formula, space group, case, measured, theory, remark, result
RbAsF6 (rubidium hexafluoroarsenate), "R-3, No. 148", -, -, r2SCAN meta-GGA, -, electron DOS mass m_de 0.89 m0; effective density of states for electrons at room temperature 2.1e+19 cm^-3; CB1–CB2 separation 4.38 eV; hole eff. mass 25 m0; m_h* (DOS) 22 m0; effective density of states in the valence band at room temperature 2.6e+21 cm^-3
bixbyite indium(III) oxide, -, -, "highest zone-centre phonon = 628 cm⁻¹ (cubic bixbyite, powder, 300 K, Raman scattering)", r2SCAN meta-GGA, without LO-TO splitting, highest phonon wavenumber at q = 0 (without LO–TO splitting) 620 cm^-1
LiCu3AlSbO6, C2, -, -, HSE06 hybrid DFT, -, calculated energy band gap 2.5 eV
HfTiZr4Si4, P4/m, +1% biaxial strain in the (001) plane, -, r2SCAN meta-GGA, -, length of lattice vector a 7.034 Å; lattice parameter c 3.699 Å; ρ_calc 6.385 g cm⁻³; nearest-neighbor distance averaged over all atoms 2.637 Å; shortest Ti–X distance (X in the first shell) 2.768 Å; largest Ti–ligand distance in the first coordination shell 2.768 Å
KRhGa2, "P4/nmm, No. 129", -, -, r2SCAN+rVV10, -, G-modulus 10 GPa; E-modulus 25 GPa
Fr2PoCl6, Fm-3m, -, -, r2SCAN+rVV10, -, electron DOS mass m_de 1.8 m0; effective density of states for electrons at room temperature 6.1e+19 cm^-3; CB1–CB2 separation 0.63 eV; hole eff. mass 2.7 m0; m_h* (DOS) 9.0 m0; effective density of states in the valence band at room temperature 6.8e+20 cm^-3
ErNbAl4, "F-43m, No. 216", -, -, MACE-MPA-0 (machine-learned potential), -, ΔE_f -0.4 eV/atom
K2TaAlO6, "Fm-3m, No. 225", -, -, SOGGA, -, calculated energy band gap 0.0 eV
SrPtGa3, "Cmcm, No. 63", -, -, r2SCAN meta-GGA, -, B_0 80 GPa
Au5Cu4, "I4/mmm, No. 139", -, -, DFT (PBEsol), -, ΔE_f 0.0 eV/atom
Hf2TeSH2Br2, "Pm, No. 6", -, -, HSE06+D3, -, ρ_calc 7.182 g cm⁻³; nearest-neighbor distance averaged over all atoms 2.373 Å; mean bond length at the S site for 6-fold coordination 2.582 Å; mean bond length at the Te site for 6-fold coordination 2.858 Å
Sr2Au4SnSb3, "P-4m2, No. 115", -, -, r2SCAN+rVV10, -, interband imaginary permittivity ε″ at 3 eV 14; interband imaginary permittivity ε″ at 5 eV 6.1
Mn3(AsO4)2 (manganese(II) arsenate), "P21/c, No. 14", -, -, r2SCAN+U, -, net magnetization 0.4 μB/atom
Ti2CrCo, "Fm-3m, No. 225", -, -, r2SCAN meta-GGA, doubtful, density of states within about 0.2 eV of the Fermi energy 1.035 states/eV per atom; Fermi-surface average of v_F 3.236 10⁵ m/s; DOS spin polarization near E_F -34.85 %; arithmetic mean of the Voigt and Reuss shear moduli 59.57 GPa; VRH Young's modulus 149.5 GPa; elastic constant C11 160.6 GPa
LaYO3 (lanthanum yttrium oxide), "C2, No. 5", -, -, r2SCAN meta-GGA, -, distance to the convex hull 29 meV per atom; E_coh per atom 7.06 eV/atom; ρ_calc 5.51 g cm⁻³
Cu2BeGeS4, I-42m, at 300 K, -, r2SCAN meta-GGA, -, κ_ph 9.2 W m⁻¹ K⁻¹; isotopically pure κ_ph 9.3 W m⁻¹ K⁻¹; phonon thermal conductivity κ_ph in grains of size 100 nm 4.1 W m⁻¹ K⁻¹; lattice thermal diffusivity 4.4 mm²/s; C_V per unit volume 2.09 MJ/(m³ K); heat-capacity-weighted anharmonic linewidth-to-frequency ratio in percent 2.1
LaIr2Ga2, "I4/mmm, No. 139", -, -, HSE06 hybrid DFT, -, min. optical phonon freq. at Γ (imag. as negative) 92.91 cm^-1
Sr10As4O3, "I4/mmm, No. 139", -, -, r2SCAN+rVV10, -, "plasma frequency 2.41 eV; v_F,rms 3.88 ×10⁵ m/s; ρλ 34.8 ×10⁻¹⁶ Ω m²; min. plasma freq. 1.25 eV; ω_p,max 2.82 eV; product of bulk resistivity and mean free path (ρ_0λ) along the optimal axis 25.7 ×10⁻¹⁶ Ω m²"
Fe3Rh4Si, "I4/mmm, No. 139", -, -, r2SCAN meta-GGA, -, interband imaginary permittivity ε″ at 3 eV 21; interband imaginary permittivity ε″ at 5 eV 6.9
KAgPuTeSe2, "P21/m, No. 11", -, -, r2SCAN+rVV10, -, Ag-4d N(E_F) per eV per Ag atom 0.063; Pu-6d N(E_F) per eV per Pu atom 0.063; Pu-5f N(E_F) per eV per Pu atom 2.08; Te-5s N(E_F) per eV per Te atom 0.002; Te-5p N(E_F) per eV per Te atom 0.30; Se-4p N(E_F) per eV per Se atom 0.040
PbSnTe2, "R-3m, No. 166", interstitial Cl (Cl_i), -, a hydrogen-like model (on r2SCAN+rVV10's band mass), a hydrogen-like estimate, "acceptor ionization energy 0.00 eV; trap depth of the deepest defect level, relative to the nearest band edge 0.00 eV"
K2YPuTe4, "P2/m, No. 10", -, -, r2SCAN+rVV10, -, electric field gradient V_zz at Y 0.56 ×10²¹ V/m²; EFG asymmetry parameter η at the Y site 0.50
Y6Ir5Au, "Cmmm, No. 65", -, -, r2SCAN meta-GGA, -, calculated energy band gap 0.0 eV
CdBeTe2, "I-42d, No. 122", Te self-interstitial (Te_i), -, r2SCAN+rVV10 with HSE06 band edges, -, "spectral width of the emission at room temperature (e⁻ capture, initial q = +1) 0.22 eV"